GW (G0W0@r2SCAN) run on CuAlTeS in #9 finished: quasiparticle weight at valence top = 0.73, quasiparticle weight at conduction bottom = 0.79
r2SCAN+D3(BJ)-ATM run on SiO2 (silicon dioxide) in #122 finished: volume = 14.5 Å³ per atom; vs expt.: SiO2 (P3221): volume = 12.56 Å³/atom (diffraction)